We ran the learned potential PET-OMat, at its own relaxed structure and not DFT's on Ho4TcGe (P4/nmm) and found that its volume after relaxation with a machine learning potential is 24.87 Å³ per atom, its formation energy ΔEf with structures relaxed and evaluated by a machine-learned interatomic potential is -0.259 eV per atom and its formation energy with respect to competing phases, with relaxations and energies from the same ML interatomic potential is 160 meV/atom. When C3 Ge1 Nb1 W1 (P3m1, trigonal) is calculated with r2SCAN+rVV10, the V/N is 13.0 Å³ per atom. When Cr2 K2 S6 U1 (C2/m, monoclinic) is calculated with r2SCAN, the elastic stiffness C44 is 17.2 GPa, the elastic stiffness C55 is 16.7 GPa, the elastic stiffness C66 is 31.8 GPa, the elastic stiffness C15 is -5.7 GPa, the elastic stiffness C25 is 9.3 GPa and the elastic stiffness C35 is 1.0 GPa. When Ge1 Nb1 Ni1 (Pnma, orthorhombic) (+1% biaxial strain in the (001) plane) is calculated with r2SCAN, the unit-cell edge length a is 6.357 Å, the lattice constant b is 3.792 Å, the unit-cell edge length c is 7.105 Å, the volumetric mass density is 8.695 g/cc, the mean nearest-neighbor separation is 2.451 Å and the shortest Nb–neighbor distance in the first coordination shell is 2.684 Å. We ran r2SCAN on orthorhombic LaS2 (at 600 K) and found that its phonon frequency below which 50% of the heat is carried for a grain size of 100 nm is 60 cm⁻¹ and its phonon frequency below which 90% of the heat is carried for a grain size of 100 nm is 141 cm⁻¹. When TaNb4C4 (I4/m) is calculated with r2SCAN, the plasma energy is 4.00 eV, the rms Fermi velocity ⟨v_F²⟩^(1/2) is 4.70 ×10⁵ m/s, the bulk resistivity × electron mean free path is 15.4 ×10⁻¹⁶ Ω m², the plasma frequency along the direction where it is lowest is 3.82 eV, the maximum Drude plasma frequency is 4.34 eV and the ρλ product along the best axis is 13.0 ×10⁻¹⁶ Ω m². When Ca1 P2 Sr1 Zn1 (Cmc2_1, orthorhombic) (-3% biaxial strain in the (001) plane) is calculated with PBEsol0, the theoretical smallest valence-to-conduction band gap at the same k-point is 2.369 eV. We ran HSE06 on a nickel-on-gold substitution (Ni_{Au}) (4-fold site) in Au7 Ge2 In1 (I4/mmm, tetragonal) (14.3% Ni) and found that its near-Fermi-level density of states (DOS, window half-width ≈ 0.4 eV) is 0.299 states/eV per atom. We ran r2SCAN+rVV10 with HSE06 band edges on the 2D heterostructure WSi2N4/Mo0.25W0.75Se2 (remark: this method failed a lab check: barrier for holes) and found that its Ev(Mo0.25W0.75Se2) - Ev(WSi2N4) is 0.375 eV. When Co1 Dy1 Si1 (Pnma, orthorhombic) is calculated with r2SCAN (remark: 4f moments left out), the Js is 0.00 T, the abs((N_↑ − N_↓)/(N_↑ + N_↓)) at EF is 0.00 % and the lowest energy among non-FM spin configurations, referenced to FM is -31 meV per magnetic atom. We ran r2SCAN+rVV10 on As1 Ba1 Bi1 Cu1 (P4/nmm, tetragonal) and found that its Ba 5d PDOS at EF (states/eV/Ba atom) is 0.36, its Cu 3d PDOS at EF (states/eV/Cu atom) is 0.27, its Bi 6s PDOS at EF (states/eV/Bi atom) is 0.040, its Bi 6p PDOS at EF (states/eV/Bi atom) is 0.55, its As 4s PDOS at EF (states/eV/As atom) is 0.016 and its As 4p PDOS at EF (states/eV/As atom) is 0.71. When C1 Ni6 Zn2 (Fm-3m, cubic) is calculated with HSE06 (remark: without LO-TO splitting), the highest Γ-point phonon frequency is 664 cm⁻¹. We ran r2SCAN on the (100) Cu1 La1 N4 Zr2 surface (Cmcm, orthorhombic) (Cu1 La1 N4 Zr2-terminated, with Cu1 La1 N4 Zr2 beneath) and found that its average surface stress (fxx + fyy)/2 (positive in tension) is 0.2 N/m. We ran r2SCAN on Fe1 Ga3 Ge2 Hf3 (P-62m, hexagonal) and found that its density of states at the Fermi level with spin-orbit coupling is 0.52 per eV per atom. We ran vdW-DF-C09 on Ga1 Ir1 Zr4 (I422, tetragonal) and found that its V/N is 19.5 Å³ per atom. We ran r2SCAN+rVV10 on Br5 Hg1 Pt1 (C2/c, monoclinic) and found that its N(EF) is 0.063 per eV per atom. We ran r2SCAN on Ag1 Rh1 S2 (R3m, rhombohedral) and found that its compression modulus is 98 GPa. We ran r2SCAN+U on Hg2MnF8 (C2/m) and found that its ΘCW is 4.0 K. When Ba1 P8 (P-1, triclinic) is calculated with r2SCAN, the phonon cut-off frequency ν_max is 495 cm⁻¹, the ⟨ωph⟩ is 263 cm⁻¹, the first-moment Debye temperature is 505 K, the largest phonon band gap is 66 cm⁻¹, the phonon zero-point energy EZP is 48.9 meV/atom and the constant-volume specific heat (Cv, 298 K) is 0.497 J/g·K. We ran r2SCAN+SOC on A15 V3Sn (Pm-3n, cubic) (-0.5% biaxial strain in the (111) plane) and found that its V/N is 15.0 Å³ per atom. As measured, unstrained V3Sn (Pm-3n) has a volume of 15.44 Å³/atom (diffraction). When YMn2Pd9 (P4/mmm) is calculated with r2SCAN, the heat of formation is -0.52 eV per atom. When 1T-SnS2 (-1% uniaxial strain along [1-100]) is calculated with rev-vdW-DF2, the lowest zone-center optical phonon frequency (negative if imaginary) is 194.8 cm⁻¹, the orientation-averaged phonon thermal conductivity at room temperature is 9.827 W/mK, the lattice thermal conductivity perpendicular to the c axis at room temperature is 13.43 W/mK, the κph ∥ c at room temperature is 2.621 W/mK and the isotopically pure lattice thermal conductivity κ_pure at room temperature, averaged over x, y and z is 10.02 W/mK. In experiments on SnS2 (P-3m1), the thermal conductivity is 3.45 W/(m K) (nanostructure, 16 nm, in the basal plane, 295 K, microfabricated thermoelectric measurement platform). When B2 Dy1 Ru3 (P6/mmm, hexagonal) is calculated with r2SCAN, the shortest Ru–B bond length is 2.18 Å and the nearest-neighbour spacing d(Dy–Dy) is 3.02 Å. When gamma-CsPbI3 (+1% biaxial strain in the (001) plane, other dimensions held) is calculated with HSE06, the lowest zone-center optical phonon frequency (negative if imaginary) is 14.15 cm⁻¹. We ran r2SCAN on tetragonal USi2 and found that its mean Bader basin volume V_Bader of U is 20.8 Å3 and its mean Bader basin volume V_Bader of Si is 17.6 Å3. When Ga2 S2 Se2 Zn1 (P1, triclinic) is calculated with r2SCAN, the largest longitudinal piezoelectric stress constant is 0.13 C m⁻², the largest longitudinal piezoelectric charge coefficient is 1.6 pC/N, the maximum shear piezoelectric coefficient d is 3.0 pC/N, the hydrostatic d coefficient magnitude is 0.4 pC/N, the maximum longitudinal g coefficient is 20.0 mV m/N and the square of the maximum thickness-mode electromechanical coupling factor is 0.2 %. We ran r2SCAN+rVV10 with HSE06 band edges on Si on Ga's site in Ba2GaGeN (P21/m) (remark: further charges may be stable) and found that its donor level (0/+) above Ev is 0.37 eV and its donor level (0/+) below Ec is 0.01 eV. When Y6InAl (P4/mmm) is calculated with r2SCAN, the real relative permittivity (n² − k²) at 633 nm is -9.2 and the absorptive part ε2 of the complex permittivity for 633 nm light is 14. When Ba2 Ca2 Mg15 (R-3m, rhombohedral) is calculated with r2SCAN, the N(EF) is 0.54 per eV per atom. We ran r2SCAN on Ag1 C2 Ga1 Nb4 (P-6m2, hexagonal) and found that its real relative permittivity (n² − k²) at 633 nm is 0.98 and its absorptive part ε2 of the complex permittivity for 633 nm light is 16. We ran r2SCAN on Ag1 F6 Zn1 (P-31c, trigonal) and found that its compression modulus is 43 GPa. We ran r2SCAN on Zr2Ru3Sb2 (R3m) (at 300 K) and found that its median phonon mean free path for heat conduction is 36 nm, its v_median of heat-carrying phonons is 2.7 km/s and its median lifetime of heat-carrying phonons is 13 ps.